Computed values

Compound	Space group	System	Theory	Remark	Result	experimental value
Zr2FeNi3	R-3m	-	r2SCAN	-	ρλ along the worst axis 14.1 ×10⁻¹⁶ Ω m²; spin polarization P of the electric current 37 %	-
Rh(111) on B2O3(01−11) (trigonal boria structure)	-	-	r2SCAN+rVV10	-	vertical distance across the interface 2.12 Å	-
lithium hexafluoroplumbate (Li<sub>2</sub>PbF<sub>6</sub>)	P-31m	(11-20) surface plane, t<sub>film</sub> = 7.6 Å	PBEsol	-	surface energy per unit area 0.77 J m⁻²	-
Eu<sub>2</sub>MgH<sub>6</sub>	P-3m1	-	MACE-MPA-0 (machine-learned potential)	-	enthalpy of formation -0.54 eV/atom	-
bismuth(III) selenide (Bi<sub>2</sub>Se<sub>3</sub>)	C2/m	(001) surface plane, 2 Se termination above Bi, from the bulk band edges	r2SCAN+rVV10	-	surface ionization energy 5.84 eV	-
Pr<sub>3</sub>Tl	Pm-3m	V<sub>Tl</sub>[0] center, periodic cell with 32 atoms	PBEsol	-	near-Fermi-level density of states (DOS, window half-width ≈ 0.4 eV) 5.518 states/eV per atom; electron spin polarization in an energy window around E<sub>F</sub> 78.75 %; maximum spin magnetic moment on a single atom 2.403 μB	-
KIBr2	P63/mmc	-	rev-vdW-DF2	-	enthalpy of formation -1.16 eV/atom	-
AuHg<sub>3</sub>Br	R-3m	-	r2SCAN+rVV10	-	volume-normalised absorption cross-section of a small spherical particle in water over 400–700 nm 19 μm²/μm³; volume-normalised absorption cross-section of a small spherical particle in water over 700–1350 nm 11 μm²/μm³	-
BaGd<sub>2</sub>O<sub>4</sub> (111) surface	Fd-3m	half a layer of Gd termination above Ba, from the bulk band edges	r2SCAN	-	surface ionization energy 2.03 eV	-
NH<sub>4</sub>(H<sub>3</sub>PO<sub>4</sub>)(H<sub>2</sub>PO<sub>4</sub>)	P2<sub>1</sub>/c	-	r2SCAN+rVV10	-	convex hull distance ΔE<sub>hull</sub> 0.0 meV/atom; cohesive energy of the solid 4.22 eV/atom; volumetric mass density 2.00 g/cm3	-
tetragonal spinel lithium zinc niobate	-	-	PBE0	-	atomic volume 11.1 Å³ per atom	volume 11.09 Å³/atom (diffraction)
LaZrNi8B2	P6/mmm	-	r2SCAN	-	reflectance (λ = 450 nm) 61 %; reflectance (λ = 550 nm) 62 %; reflectance (λ = 633 nm) 62 %; reflectance (λ = 650 nm) 62 %	-
CoPdNi4	Cmmm	+2.25% biaxial strain in the (001) plane	HISS	doubtful: the cell isn't fully relaxed	near-Fermi-level density of states (DOS, window half-width ≈ 0.2 eV) 0.293 states/eV per atom; electron spin polarization in an energy window around E<sub>F</sub> -30.02 %; maximum spin magnetic moment on a single atom 2.166 μB; strain energy 47.56 meV/atom; average of the two in-plane principal stresses (tension taken as positive) 2.835 GPa	-
Zn<sub>3</sub>BeN<sub>2</sub>O	P4/mmm	-	HSE06	-	incompressibility 155 GPa	-
Cs<sub>3</sub>AlTe<sub>3</sub>	P2<sub>1</sub>/c	-	r2SCAN+rVV10 shifted to the HSE06 gap	-	direct absorption onset at α = 1 μm⁻¹ 3.36 eV; calculated absorption onset energy minus bandgap 0.29 eV; direct absorption onset at α = 10 μm⁻¹ 3.68 eV; direct contribution to the absorption coefficient at 589 nm 0.00 per μm; theoretical maximum power conversion efficiency of a 0.5 μm thick solar cell from direct absorption 2.0 %	-
ordered inverse spinel magnesium orthotitanate	-	-	at 0 K, r2SCAN	-	largest clamped electro-optic coefficient 0.34 pm/V; max. n³r^S/ε (ε parallel to the field) 0.19 pm/V; clamped Pockels figure of merit n³r maximised over direction 2.5 pm/V	-